* SnPtTe4 [P2/m]: PET-OMAD-S (machine-learned potential) volume 27 Å³ per atom
* CoNi₂ [Immm]: DFT-r2SCAN plasma frequency 6.82 eV, rms Fermi velocity 5.02 ×10⁵ m/s, resistivity times mean free path 6.84 ×10⁻¹⁶ Ω m², lowest plasma frequency 6.41 eV, highest plasma frequency 7.52 eV, resistivity times mean free path along best axis 4.89 ×10⁻¹⁶ Ω m²
* Hg₅Se₄Te [R3m], -1.2% strain applied along the [0001] axis: SevenNet-0 (machine-learned potential) volume 32 Å³ per atom
* Li₄MgPd₄Al [Cmmm]: DFT-r2SCAN density 5.74 g/cm³, energy above competing phases 18 meV/atom, cohesive energy 3.36 eV/atom, states at Fermi level 0.25 per eV per atom
* NiₓZn₁₋ₓWO₄ (x = 0.75) [P2/c], random alloy: r²SCAN+U energy of formation -2.0 eV per atom
* YPS₄ (yttrium thiophosphate) [P-1]: r²SCAN+rVV10 shear modulus 12.3 GPa, Young's modulus 31.2 GPa, Poisson ratio 0.27, density 2.91 g/cm³, hydrostatic bulk modulus 19.5 GPa, universal anisotropy index 2.8
* BaPd₂In [R-3m]: DFT-r2SCAN field gradient Vzz (Ba) -13.6 ×10²¹ V/m², field gradient's asymmetry (Ba) 0.00, quadrupole coupling size (Ba) 77.6 MHz, highest NQR line (Ba) 38.8 MHz, field gradient Vzz (Pd) 8.91 ×10²¹ V/m², field gradient's asymmetry (Pd) 0.00
* C8H12Cl2CuN6 [P21/c]: r²SCAN+rVV10 magnetisation 0.038 T
* RbTmP₄O₁₂ [P2₁/c], Tm-on-Rb antisite defect: r²SCAN with HSE06 band edges (remark: further charges may be stable; 4f levels left out) transition level above valence band (+2/+1) 4.84 eV, transition level below conduction band (+2/+1) 2.74 eV
* Y₂AgAl₈ [P4/mmm]: DFT-r2SCAN bulk modulus 80 GPa
* MgZnMo₂N₄ [R3m]: DFT-r2SCAN energy of formation -0.7 eV per atom
* WV₂O₆ [P4₂/mnm]: MS-B86bl density of states within about 0.4 eV of the Fermi level 0.335 states/eV per atom, spin polarisation near the Fermi level 86.70 %, largest spin moment on one atom 1.701 μB [measured: ordered moment 0.9 μB (for V, neutron powder diffraction)]